HSE gives MnP₂S₆ [C2, #5] a theoretical minimum direct energy gap of 1.30 eV.
r²SCAN gives AuRhMn₂N [P4/mmm, #123] a mean net atomic charge of Mn from Bader analysis of 1.09 e, a mean net atomic charge of Rh from Bader analysis of 0.13 e, a mean net atomic charge of Au from Bader analysis of -0.87 e and a mean net atomic charge of N from Bader analysis of -1.44 e.
r²SCAN predicts that GdSO₅H [P2₁/c, #14] (at 300 K) has a lattice thermal conductivity (kL) of 2.3 W m-1 K-1, a monoisotopic lattice thermal conductivity of 2.3 W m-1 K-1, a phonon thermal conductivity κph in grains of size 100 nm of 1.9 W m-1 K-1, a lattice contribution to the thermal diffusivity of 0.96 mm²/s and a CV of 2.37 MJ/(m³ K).
r2SCAN+rVV10 gives ThBa₂S₆ [P4₂/nmc, #137] a ratio of bulk to shear moduli (K/G) of 4.33, a P-wave velocity VP of 3.78 km s⁻¹, a transverse speed of sound of 1.59 km s⁻¹, an average elastic wave velocity vm of 1.80 km s⁻¹, a TD of 179 K and a minimum lattice thermal conductivity of 0.43 W m-1 K-1.
When unstrained GeO2 (rutile, P42/mnm) is measured, the band gap is 4.68 eV. DSH gives rutile GeO2 [P42/mnm] (+5.4% shear strain between [001] and [100]) a theoretical lowest direct bandgap of 5.105 eV.
a model fitted to full electron-phonon transport (PBEsol, on bands fitted to HSE06's, with spin-orbit coupling) predicts that silicon diselenide (SiSe₂) [P4₂/nmc, #137] (remark: not converged) has a p-type PF_max (averaged over directions, model fitted to full electron-phonon matrix elements) of 14 μW/(cm K²).
r2SCAN+D3(BJ) gives V₃S₃Se₂Te [P3m1, #156] a net spin moment of 0.33 μB/atom.
r2SCAN+rVV10 shifted to the HSE06 gap predicts that C₁₀H₉I₃N₂ [P1̄, #2] has a long-wavelength refractive index of 2.27, a high-frequency relative permittivity of 5.15, a n(589 nm) of 2.94, a zero-frequency electronic birefringence Δn(0) of 1.266, a 589 nm birefringence of 2.540 and a direct absorption onset at α = 1 μm⁻¹ of 2.30 eV.
PET-MAD-S 1.6 (machine-learned potential) gives Pb₄SnSeTe₄ [I4/mmm, #139] a bulk elastic modulus of 40 GPa.
r²SCAN predicts that Li3LaNp2S6 [C2/m] has an atomic volume of 22.2 A^3/atom.
r2SCAN+rVV10 gives TiTeS [R3̄m, #166] (remark: metallic, and in good metals electrons carry most of the heat) a ratio of bulk to shear moduli (K/G) of 1.66, a P-wave velocity VP of 3.48 km s⁻¹, a transverse speed of sound of 2.01 km s⁻¹, an average elastic wave velocity vm of 2.23 km s⁻¹, a TD of 231 K and a minimum lattice thermal conductivity of 0.51 W m-1 K-1.
r2SCAN+rVV10 gives TcCs₂I₅Br [I4mm, #107] a spacing between the uppermost valence band and the next one of like spin of 0.03 eV.
HSE predicts that Al₃Pd₂Sc₃Si [P6̄2m, #189] has an atomic volume of 17.6 A^3/atom.
r²SCAN predicts that PtSr₂O₄ [I4₁/acd, #142] (remark: has imaginary modes) has a high-frequency relative permittivity of 6.44, a refractive index of 2.54, an optical anisotropy Δn of 0.441, a normal-incidence reflectance below the band gap of 0.189, an electronic polarizability volume of 15.1 Å³ per formula unit and a frequency of the highest polar LO mode of 707 cm^-1.
r²SCAN gives h-MgO [P63/mmc] a mean longitudinal optical phonon energy of 86 meV.
r2SCAN+rVV10 predicts that CeCsSiSe₄ [P2₁2₁2₁, #19] has an elastic stiffness C11 of 36.2 GPa, an elastic stiffness C12 of 12.6 GPa, an elastic stiffness C13 of 10.9 GPa, an elastic stiffness C22 of 54.2 GPa, an elastic stiffness C23 of 9.6 GPa and an elastic stiffness C33 of 41.5 GPa.
r²SCAN predicts that Au2RhIn [P4/mmm] has a PDOS(EF) of gold 5d orbitals per eV per atom of Au of 0.045, a PDOS(EF) of rhodium 4d orbitals per eV per atom of Rh of 0.40, a PDOS(EF) of indium 5s orbitals per eV per atom of In of 0.080 and a PDOS(EF) of indium 5p orbitals per eV per atom of In of 0.17.
HSE06 + SOC predicts that electrons in CaLaAl3O7 [P21] has a peak thermoelectric power factor per relaxation time at 300 K of 3.0 ×10¹⁰ W/(m K² s), a peak thermoelectric power factor per relaxation time at 600 K of 7.8 ×10¹⁰ W/(m K² s) and a peak thermoelectric power factor per relaxation time at 900 K of 13 ×10¹⁰ W/(m K² s).
r²SCAN gives NiDyGe [Pnma, #62] a PDOS(EF) of dysprosium 5d orbitals per eV per atom of Dy of 0.49, a PDOS(EF) of nickel 3d orbitals per eV per atom of Ni of 0.63, a PDOS(EF) of germanium 4s orbitals per eV per atom of Ge of 0.020 and a PDOS(EF) of germanium 4p orbitals per eV per atom of Ge of 0.43.
r²SCAN predicts that Zn₂AuZr [Cmcm, #63] has a dNN(Zn–Zn) of 2.45 angstrom, a closest Au–Zn contact distance of 2.59 angstrom and a closest Zr–Au contact distance of 2.87 angstrom.
r²SCAN gives the (110) half-Heusler SnAuMn surface (outermost layer SnAuMn, subsurface SnAuMn) a vertical relaxation of surface manganese (negative towards the centre of the slab) of -0.17 angstrom, a vertical relaxation of surface gold (negative towards the centre of the slab) of -0.11 angstrom and a vertical relaxation of surface tin (negative towards the centre of the slab) of 0.24 angstrom.
Experimentally, NO2BF4 (P21/c) has a volume of 12.36 Å³/atom (100 K, diffraction). r2SCAN+rVV10 gives NO₂BF₄ [P2₁/c, #14] an atomic volume of 11.8 A^3/atom.
r2SCAN+rVV10 predicts that Fm-3m PaAs(100) on Fm-3m BaO(100) (remark: this method failed a lab check: work of separation) has an ideal work of separation of 1.54 J m-2.
SevenNet-l3i5 (machine-learned potential) gives the (110) surface of InCu3O2 [Cmce] (9.2 Å film) a surface energy γ of 0.50 J m-2.